As measured, HfV2 (Fd-3m) has a Poisson's ratio of 0.37 (300 K, ultrasonic), a C11 of 128 GPa (Laves C15, 200 K) and a C12 of 102 GPa (Laves C15, 200 K). According to vdW-DF3-opt2, C15 HfV2 [Fd-3m] has a rigidity modulus μ of the isotropic aggregate of 3.63 GPa, a polycrystalline Young's modulus E of 10.8 GPa, a ν (polycrystalline) of 0.488, an elastic stiffness coefficient c$_{11}$ of 161 GPa, an elastic stiffness coefficient c$_{12}$ of 150 GPa and an elastic stiffness coefficient c$_{13}$ of 150 GPa.
Experimentally, SrTiO3 (Pm-3m) has a shear modulus of 116.8 GPa, a Young's modulus of 285 GPa, a Poisson's ratio of 0.226 (perovskite, 298 K, Hill average of single-crystal elastic constants, ultrasonic pulse), a C11 of 316 GPa (cubic, single crystal, 298 K, adiabatic) and a C12 of 102.5 GPa (cubic perovskite, single crystal, 295 K). At the rVV10 level, tausonite (strontium titanate) shows a rigidity modulus μ of the isotropic aggregate of 110 GPa, a polycrystalline Young's modulus E of 272 GPa, a ν (polycrystalline) of 0.238, an elastic stiffness coefficient c$_{11}$ of 319 GPa, an elastic stiffness coefficient c$_{12}$ of 100 GPa and an elastic stiffness coefficient c$_{13}$ of 100 GPa.
Measurements on LaPdBi (F-43m) find a Young's modulus of 83 GPa (half-Heusler, polycrystal, spark plasma sintered, PEM). At the optB86b-vdW level, half-Heusler LaPdBi shows a rigidity modulus μ of the isotropic aggregate of 33.8 GPa, a polycrystalline Young's modulus E of 88.4 GPa, a ν (polycrystalline) of 0.307, an elastic stiffness coefficient c$_{11}$ of 133 GPa, an elastic stiffness coefficient c$_{12}$ of 47.9 GPa and an elastic stiffness coefficient c$_{13}$ of 47.9 GPa.
As measured, Zn (P63/mmc) has a shear modulus of 43 GPa (hcp), a Young's modulus of 105 GPa (298 K), a Poisson's ratio of 0.25 (298 K), a C11 of 161 GPa (hcp, single crystal, 298 K) and a C12 of 34.2 GPa (single crystal, 298 K, adiabatic). According to LAK, hcp zinc [P6$_3$/mmc, No. 194] has a rigidity modulus μ of the isotropic aggregate of 44.1 GPa, a polycrystalline Young's modulus E of 111 GPa, a ν (polycrystalline) of 0.259, an elastic stiffness coefficient c$_{11}$ of 175 GPa and an elastic stiffness coefficient c$_{12}$ of 33.1 GPa.
At the B3LYP level, skutterudite cobalt triphosphide shows a rigidity modulus μ of the isotropic aggregate of 125 GPa, a polycrystalline Young's modulus E of 285 GPa, a ν (polycrystalline) of 0.144, an elastic stiffness coefficient c$_{11}$ of 310 GPa, an elastic stiffness coefficient c$_{12}$ of 45.1 GPa and an elastic stiffness coefficient c$_{13}$ of 45.1 GPa.
At the r2SCAN+D4 level, CuSiO$_3$·H$_2$O [R-3, No. 148] shows a rigidity modulus μ of the isotropic aggregate of 43.8 GPa, a polycrystalline Young's modulus E of 115 GPa, a ν (polycrystalline) of 0.309, an elastic stiffness coefficient c$_{11}$ of 160 GPa, an elastic stiffness coefficient c$_{12}$ of 75.1 GPa and an elastic stiffness coefficient c$_{13}$ of 63.3 GPa.
At the revTPSS level, dwornikite (NiSO$_4$·H$_2$O) shows a rigidity modulus μ of the isotropic aggregate of 33.2 GPa, a polycrystalline Young's modulus E of 84.6 GPa, a ν (polycrystalline) of 0.274, an elastic stiffness coefficient c$_{11}$ of 162 GPa, an elastic stiffness coefficient c$_{12}$ of 66.8 GPa and an elastic stiffness coefficient c$_{13}$ of 38.7 GPa.